Compound; Space group; Case; Method; Remark; Result; experiment
HoIr3B; Pm-3m, no. 221; -; DFT-PBE; -; "density 16.71 g/cm3; decomposition energy (negative if stable) 16 meV atom⁻¹; total DOS at the Fermi energy 0.50 per eV per atom"; -
calcite-type MgCO3; -; -; DFT-PBEsol; -; "single-crystal elastic constant C33 150.3 GPa; single-crystal elastic constant C44 56.17 GPa; Poisson's ratio from the Hill-averaged bulk and shear moduli 0.253; polycrystalline longitudinal sound velocity 8.215 km s⁻¹; polycrystalline shear wave velocity 4.724 km s⁻¹; elastic-constant Debye temperature TD 743.2 K"; C33 = 156 GPa (magnesite), C44 = 54.8 GPa (magnesite), Poisson's ratio = 0.247 (magnesite), longitudinal speed of sound = 8.2 km/s (magnesite), transverse speed of sound = 4.75 km/s (magnesite), Debye temperature = 746.8 K (single crystal, 298 K, from elastic constants, Hill average from single-crystal elastic constants, ultrasonic pulse)
zinc-blende ZnS; -; -1.5% (001) biaxial strain; Stillinger-Weber (force field); -; "strain energy Es 2.754 meV atom⁻¹; mean biaxial stress (tension positive) -1.602 GPa"; -
Cs3Fe2Cl9; P-3m1, no. 164; -; r²SCAN+U+rVV10; -; density 3.58 g/cm3; -
V7W3Si6; P-62m; interstitial He; DFT (r2SCAN); -; "He binding energy (one added atom) -2.26 eV; V(host + one He atom) − V(host) 3.2 Å³; change in total magnetic moment of the cell on adding one He atom 0.00 μ_B"; -
Li; Im-3m; -; DFT-PBEsol; -; mean atomic volume 20.3 Å³ per atom; volume = 21.61 Å³/atom (293 K, diffraction)
Ga2Si4O11; P1, no. 1; -; r²SCAN+rVV10; -; net magnetization 0.00 μ_B/atom; -
AlInP2 on Ga3InAs4 at +0.25% strain, cation first, with Si–Si pairs; -; -; VASP (LAK); positive if it keeps its carrier in the second material; "VBO 1.07 eV; ΔEc 0.112 eV"; -
Si2GeSn; P-4m2; +2% biaxial strain in the (001) plane; PET-MAD-S 1.6 (machine-learned potential); -; lowest zone-center optical phonon frequency (negative if imaginary) 90.75 1/cm; -
Hf; Pm-3n, no. 223; -; DFT-PBE; -; computed energy band gap 0.00 eV; Hf (P63/mmc): band gap = 0 eV (a metal, no gap)
PbSb2O6-type CaSb2O6; P-31m; -; hybrid DFT (HSE06); without LO-TO splitting; highest-frequency Γ mode without LO–TO splitting 682 1/cm; -
CrP4; C2/c, no. 15; -; DFT-PBE; -; "shear modulus 100 GPa; modulus of elasticity in tension 237 GPa"; -
La2SeCl2F2; R-3m, no. 166; -; r²SCAN+rVV10; -; computed energy band gap 3.03 eV; -
SrRu2Si2; I4/mmm, no. 139; nonmagnetic calculation; DFT (r2SCAN); -; "density 6.26 g/cm3; atomisation energy per atom 5.48 eV atom⁻¹; total DOS at the Fermi energy 0.36 per eV per atom"; -
C14 ReBe2; -; -; anisotropic Eliashberg theory in PBEsol; -; superconducting transition temperature from anisotropic Eliashberg theory 0.9 K; -
Pb2InS2I; R3m, no. 160; -; DFT (r2SCAN); -; "density 6.36 g/cm3; decomposition energy (negative if stable) 63 meV atom⁻¹; atomisation energy per atom 3.12 eV atom⁻¹"; -
VO2F; C2/m; -; DFT (r2SCAN); -; net magnetization 0.00 μ_B/atom; -
NaCuS; P4/nmm, no. 129; -; r²SCAN+rVV10; -; net magnetization 0.00 μ_B/atom; -
CuAl3; I4/mmm, no. 139; -; DFT (LDA); -; "average DOS within approximately ±0.2 eV of the Fermi level 0.330 states/eV per atom; ⟨vF⟩ 12.87 10⁵ m/s"; -
YRh3In2; P-3m1, no. 164; -; DFT (r2SCAN); -; B0 149 GPa; -
Cs2AgHgCl6; I4/mmm; element: Ag; r²SCAN+U+V (U and V by linear response); -; maximum local magnetic moment (r2SCAN+U+V) 0.27 μ_B; -
rock-salt CaTe; Fm-3m; -; DFT (r2SCAN); -; formation energy -1.93 eV atom⁻¹; formation enthalpy = -263.6 kJ/mol (B1, 298.15 K)
Bi2NiTiO6; R3, no. 146; -; r²SCAN+U, an upper bound; -; "energy gain from the polar distortion 29.6 meV atom⁻¹; energy barrier for polarization reversal 48.3 meV atom⁻¹"; -
K2SrZnBi2; I-4m2, no. 119; -; hybrid DFT (HSE06); -; "computed min. direct gap 0.24 eV; density 4.22 g/cm3"; -
Cs2Hg3PbBi4; P-4m2, no. 115; -; DFT (r2SCAN); -; "α_sol (flat surface) 52 %; −Re(ε)/Im(ε) at a wavelength of 633 nm 0.00; optical reflectivity at a wavelength of 633 nm 43 %; visible light transmittance of a film 10 nm thick 33 %; difference in reflectivity between polarization directions at a wavelength of 633 nm 1 points; ωp,mid/ωp,max (principal values) 0.89"; -
RuCuNb2; P4/mmm, no. 123; -; r²SCAN+SOC; -; mean atomic volume 15.6 Å³ per atom; -
AcRhC; P42/mmc; -; DFT-PBEsol; -; formation energy -0.24 eV atom⁻¹; -
CaMn2N3; P3112; -; DFT (r2SCAN); -; net magnetization 1.17 μ_B/atom; -
LuF3; R-3; -; DD-r²SCANH with spin-orbit coupling; -; difference between the lowest direct and fundamental band gaps (E_dir − Eg) in DD-r2SCANH 0.00 eV; -
KPd2Se3; R-3m, no. 166; -; optB86b-vdW; -; "density 5.44 g/cm3; decomposition energy (negative if stable) 8 meV atom⁻¹"; -
Ag2PdI6; P-31m, no. 162; -; r²SCAN+rVV10; -; "density 6.40 g/cm3; decomposition energy (negative if stable) 57 meV atom⁻¹; atomisation energy per atom 2.32 eV atom⁻¹"; -
P-AuBr; -; under uniaxial strain of -4.5% in the [100] direction; vdW-DF-cx; -; "strain energy Es 0.862 meV atom⁻¹; uniaxial stress (tension positive) -0.266 GPa"; -